Calculated properties

Compound & Symmetry & Theory & Cell volume per atom [Å³/atom] & experiment \\
\hline
Li$_2$MnCrS$_4$ & Pc & GGA-PBE & 20.5 & - \\
PSb & R3m & GGA-PBE & 24.2 & - \\
ordered AlP$_{0.5}$As$_{0.5}$ & I-42d & GFN1-xTB (tight binding) & 21.4 & - \\
LiSbSi2O6 & C2/c & r²SCAN & 12.7 & - \\
NiRhH$_2$ & R-3m & r²SCAN & 7.2 & - \\
Ti$_8$MoIr & P4/m & r²SCAN & 16.4 & - \\
HfTi$_2$C$_3$ & I4/mmm & r²SCAN & 11.0 & - \\
Li$_8$CuO$_4$(O$_2$)$_3$ & P4/mmm & GGA-PBE & 11.3 & - \\
LaNiC$_2$ & I4$_1$md & r²SCAN & 14.3 & - \\
Li3BO3 & P63/m & r²SCAN & 10.6 & Li3BO3 (P21/c): volume = 8.74 Å³/atom (diffraction) \\
cubic double perovskite Ba$_2$MgWO$_6$ & - & MACE-MPA-0 (machine-learned potential) & 13.9 & volume = 13.35 Å³/atom (diffraction) \\
Os$_6$GaB$_3$ & P-6m2 & r²SCAN & 11.8 & - \\
β-Cu$_3$Sb & - & SCAN & 14.5 & - \\
RhIn$_3$ & P4$_2$/mnm & r²SCAN & 22.2 & - \\
K$_2$WO$_4$ & C2/m & GGA-PBE & 19.3 & volume = 18.36 Å³/atom (diffraction) \\
LuAg$_3$Sc$_2$S$_6$ & P-31m & r2SCAN+rVV10 & 19.4 & - \\